DFT results

- Cu2O (Pn-3m), N at the O position: r²SCAN with HSE06 band edges unpaired electron count at charge 0 1, unpaired electron count at charge -1 0.00
- Fe6BP (C2): r2SCAN ρλ product along the least favorable axis 29.0 ×10⁻¹⁶ Ω m², current spin polarization 74 %
- TaFe2B2 (I4/mmm): r2SCAN optical absorption per unit volume of a small spherical particle in water between 400 and 700 nm 14 μm²/μm³, optical absorption per unit volume of a small spherical particle in water between 700 and 1350 nm 5.2 μm²/μm³
- Pt2Ni2AgIrAl6 (I4mm): LAK (remark: doubtful: it includes the strain energy of another functional's geometry) heat of formation -0.65 eV per atom
- Ba3Sc(CO3)F7 (Cmcm): r2SCAN heat of formation -3.66 eV per atom
- L21 ScCu2In: r2SCAN plasma frequency ωp 5.0 eV, Fermi velocity vF (rms) 0.63 ×10⁶ m/s, spin-summed density of states at the Fermi energy 0.39 per eV per atom, λ 0.29, transport e-ph coupling strength (λtr) 0.32, energy below which phonons contribute 50% of the transport coupling constant λtr 12 meV
- Ru2CoNiAl4 (P4mm): PET-OMat-S (machine-learned potential) lowest zone-center optical phonon frequency (negative if imaginary) 109.0 cm^-1
- Y2ScZrAs4 (P2/m): r2SCAN mean net atomic charge of Y from Bader analysis 1.77 e, mean net atomic charge of Sc from Bader analysis 1.67 e, mean net atomic charge of Zr from Bader analysis 1.79 e, mean net atomic charge of As from Bader analysis -1.75 e
- ordered Hf0.5Zr0.5Se2 (C2/m): rVV10 lowest zone-center optical phonon frequency (negative if imaginary) 53.75 cm^-1
- SnZnSe2 (P6_3mc), nanosheet, 3-layer: r2SCAN (remark: doubtful) E_vac − E_CBM 6.40 eV
- Sc6Pt2In (Immm): r2SCAN 3d-projected local density of states at the Fermi level per eV per scandium atom 0.93, 5d-projected local density of states at the Fermi level per eV per platinum atom 0.097, 5s-projected local density of states at the Fermi level per eV per indium atom 0.008, 5p-projected local density of states at the Fermi level per eV per indium atom 0.17
- Ti2CuB2 (Cmmm): r2SCAN reflectance at 450 nm 41 %, reflectance at 550 nm 49 %, reflectance at 633 nm 47 %, reflectance at 650 nm 47 %
- V2MnNiIr2Al2 (P-4m2): r2SCAN theoretical E_gap with SO coupling 0.00 eV
- Ga2AsP(001) [zincblende (100)] on a SiO2(001) [I-42d] substrate: r²SCAN+rVV10 shortest distance across the interface 1.80 Å
- Ba2RhIrN2 (Pmmm): r2SCAN reflectance at 450 nm 34 %, reflectance at 550 nm 38 %, reflectance at 633 nm 47 %, reflectance at 650 nm 50 %
- A15 Cr3Ga: MACE-MPA-0 (a learned potential that was trained on PBE), at its own relaxed structure and not DFT's heat of formation -0.04 eV per atom; vs experiment: formation enthalpy -47.1 kJ/mol, or -0.122 eV per atom (by high-temperature direct synthesis calorimetry)
- CaSn2As (P4/mmm): MACE-MPA-0 (machine-learned potential) lowest zone-center optical phonon frequency (negative if imaginary) -64.49 cm^-1
- YCoZn (Amm2): r2SCAN 4d-projected local density of states at the Fermi level per eV per yttrium atom 0.71, 3d-projected local density of states at the Fermi level per eV per cobalt atom 0.71, 3d-projected local density of states at the Fermi level per eV per zinc atom 0.013
- Hf2Mn4Al3C3 (Cmcm), double counting: fixed, bands: r2scan, kelvin: 600: r²SCAN+DMFT at 600 K with a fixed double counting, paramagnetic paramagnetic DMFT band gap 0.0 eV, DMFT quasiparticle mass enhancement m*/mb 1.42, coefficient of the T-linear electronic heat capacity per formula unit in DMFT 22.0 mJ/(mol K²), largest long-lived local moment along one axis in paramagnetic DMFT 0.39 μ_B, largest unscreened (instantaneous) local moment along one axis within DMFT 1.97 μ_B
- glassy Ge32S50Te18: r²SCAN with HSE06's shift (remark: a learned potential made the glass) RI at 1550 nm 2.516
- ordered Zr0.75Ti0.25O2 (I-42m), Ti self-interstitial, at the allowed chemical potentials that minimize its formation energy: r²SCAN with HSE06 band edges (remark: further charges may be stable) formation energy (charge +5, Fermi level at VBM) -11.77 eV, formation energy (charge +4, Fermi level at VBM) -10.84 eV, formation energy (charge +3, Fermi level at VBM) -7.56 eV, formation energy (charge +2, Fermi level at VBM) -4.21 eV, formation energy (charge 0, Fermi level at VBM) 3.54 eV
- AgNiF3 (R-3c): r²SCAN+U electron density-of-states effective mass 0.47 m0, Nc at 300 K 8e+18 cm⁻³, ΔE to next CB (same spin) 2.11 eV, hole effective mass 9.4 m0, hole density-of-states effective mass 27 m0, effective valence band density of states (300 K) 3.6e+21 cm⁻³
- LaCoGa (C2/m): r2SCAN unscreened plasma frequency 2.25 eV, vF,rms 2.59 ×10⁵ m/s, λ × ρ0 27.9 ×10⁻¹⁶ Ω m², lowest plasma frequency ωp 2.02 eV, maximum Drude plasma frequency 2.55 eV, electrical resistivity times electron mean free path (ρ·λ) for transport along the best axis 24.3 ×10⁻¹⁶ Ω m²
- K3Mn2I8 (R-3m): r²SCAN+U+rVV10 3d-projected local density of states at the Fermi level per eV per manganese atom 0.30, 5p-projected local density of states at the Fermi level per eV per iodine atom 0.77